Calculated properties

| formula | symmetry | method | computed Tran–Blaha modified Becke–Johnson (TB-mBJ) electronic band gap [eV] | experiment |
|---|---|---|---|---|
| BaGa$_{2}$GeS$_{6}$ (BGGS) | P1, No. 1 | mBJ | 3.54 | BaGa2GeS6 (R3): band gap 3.37 eV |
| TlKTe$_{2}$ | I4/mcm, No. 140 | mBJ | 0.47 | - |